Simulation summary

When Y6Ge2AsSe3 (C2/m) is calculated with r2SCAN+rVV10, the 4d orbital population per Y atom (occupied states) is 2.0, the 4s orbital population per Ge atom (occupied states) is 1.3, the DOS-weighted average of E − E_F over occupied Ge 4s states is -8.26 eV, the 4p orbital population per Ge atom (occupied states) is 3.3, the DOS-weighted average of E − E_F over occupied Ge 4p states is -1.77 eV and the 4s orbital population per As atom (occupied states) is 1.5.
We ran r2SCAN+rVV10 on SrIn4Se7 (Pmn21) and found that its energy separation between the two highest valence bands is 0.00 eV.
When C10H10N4PtS4 (P-1) is calculated with HSE, the theoretical minimum direct band gap is 0.90 eV, the bandgap calculated with spin–orbit coupling (SOC) is 0.83 eV and the theoretical lowest direct bandgap including spin-orbit interaction is 0.86 eV.
When Cu3O2F2 (P21/c, No. 14) is calculated with r²SCAN, the mean phonon frequency ⟨ω⟩ for Cu atoms is 205 cm^-1, the mean phonon frequency ⟨ω⟩ for O atoms is 484 cm^-1 and the mean phonon frequency ⟨ω⟩ for F atoms is 244 cm^-1.
When Lu3PbC (Pm-3m, No. 221) (using the Lu3SnC cell parameters) is calculated with PET-OMat-S (machine-learned potential), the polycrystalline longitudinal sound velocity is 3.978 km s⁻¹, the polycrystalline shear wave velocity is 2.422 km s⁻¹ and the Debye temperature from elastic constants is 286.6 K.
We ran HSE on Tl2VSCl5 (I4mm) (+2% biaxial strain in the (001) plane) and found that its theoretical minimum direct band gap is 2.055 eV, its strain energy per atom is 0.902 meV atom⁻¹ and its average in-plane stress (tensile positive) is 0.306 GPa.
We ran r2SCAN+rVV10 on (NO2)RhF6 (P2/m, No. 10) and found that its net spin moment is 0.0 μ_B/atom.
We ran r2SCAN+U on AgMnAs2O7 (C2, No. 5) and found that its electron mass 24° off the [101] direction is 1.4 m_e, its m_e* along b is 2.0 m_e and its electron mass 3° off the [10−1] direction is 10 m_e.
We ran r²SCAN on La2PdSn3 (Pmm2, No. 25) and found that its unscreened plasma energy of the conduction electrons is 2.46 eV, its lowest of the three principal unscreened plasma energies is 2.16 eV, its lowest plasmon energy is 12.37 eV, its α_s (opaque sample) is 47 %, its light transmittance τ_v of a 10 nm layer is 27 % and its hyperbolic spectral bandwidth Δ(ħω) is 0.00 eV.
We ran r²SCAN on Y3Au4Ga2 (C2/m, No. 12) and found that its formation enthalpy is -0.9 eV atom⁻¹.
We ran HSEsol on BPH (Cm, No. 8) and found that its formation enthalpy is -0.3 eV atom⁻¹.
When BaRuSi (Cmcm, No. 63) is calculated with r2SCAN+rVV10, the ρλ along the worst axis is 39.9 ×10⁻¹⁶ Ω m² and the spin polarization P of the electric current is 24 %.
When Cu2ZnSnS4 (I-4) is measured, the formation enthalpy is -468 kJ/mol (at 298 K, by reaction calorimetry from simple sulphides). When wurtzite-stannite Cu2ZnSnS4 is calculated with GGA-PBEsol, the formation enthalpy is -0.5 eV atom⁻¹.
When BaSrIn2Ge2 (P-3m1) is calculated with r²SCAN, the incompressibility is 41 GPa.
When PtGeSe4 (C2/m, No. 12) is calculated with r2SCAN+rVV10, the max. phonon frequency is 257 cm^-1, the ω_LO,max at Γ is 257 cm^-1, the average phonon wavenumber is 163 cm^-1, the Debye temperature from the mean phonon frequency is 313 K, the widest phononic band gap is 0 cm^-1 and the zero-point energy (ZPE) is 30.4 meV atom⁻¹.
We ran r2SCAN+rVV10 on PdSe2(001) on top of rhombohedral BaTiO3(11-20) and found that its work per unit area to separate the interface into two free surfaces is 0.406 J/m^2, its smallest cross-interface atomic separation is 2.92 Å and its interface dipole potential step ΔV is -0.0858 eV.